Measurements on CuPH5O5 (P21/c, 48 atoms per cell, 296 K, diffraction) yield a volume of the unit cell of 432.8 Å³.

By experiment, one obtains for Rb2Se (Fm-3m, Z = 4, quoted from the D'Ans-Lax handbook) a volume of the unit cell of 513.9 Å³.

Measurements on Cu2PHO5 (Pnnm, 36 atoms per cell, 180 K, diffraction) yield a volume of the unit cell of 396.8 Å³.

Measurements on PtP2 (pyrite, Pa-3, 12 atoms per cell) yield a volume of the unit cell of 184.8 Å³.

By experiment, one obtains for CeNiAl (P-62m, Z = 3) a volume of the unit cell of 169.4 Å³.

By experiment, one obtains for Ba3BPO7 (P63mc, Z = 2) a volume of the unit cell of 385.1 Å³.

By experiment, one obtains for K2U3Te2O14 (P-1, 21 atoms per cell, diffraction) a volume of the unit cell of 349.3 Å³.

By experiment, one obtains for NiFe2O4 (Fd-3m, Z = 8, X-ray diffraction) a volume of the unit cell of 575.9 Å³.

By experiment, one obtains for NH10CdC3PO7 (Cc, 92 atoms per cell, 153 K, diffraction) a volume of the unit cell of 812.2 Å³.

By experiment, one obtains for ZrSiO4 (zircon, I41/amd, Z = 4, single crystal, nonmetamict) a volume of the unit cell of 261 Å³.

By experiment, one obtains for YB2 (AlB2 type, P6/mmm, Z = 1) a volume of the unit cell of 35.95 Å³.

Measurements on SrFeF5 (P21/c, 56 atoms per cell, diffraction) yield a volume of the unit cell of 753.5 Å³.

Measurements on MnCo2Ge (Fm-3m, Z = 4, 300 K, synchrotron anomalous X-ray powder diffraction) yield a volume of the unit cell of 189.9 Å³.

Measurements on K2ReBr6 (K2PtCl6 type, Fm-3m, 36 atoms per cell) yield a volume of the unit cell of 1138 Å³.

Measurements on CeC (NaCl type, Fm-3m, 8 atoms per cell) yield a volume of the unit cell of 135.4 Å³.

By experiment, one obtains for H5C2N2O (P212121, 80 atoms per cell, 150 K, diffraction) a volume of the unit cell of 711.8 Å³.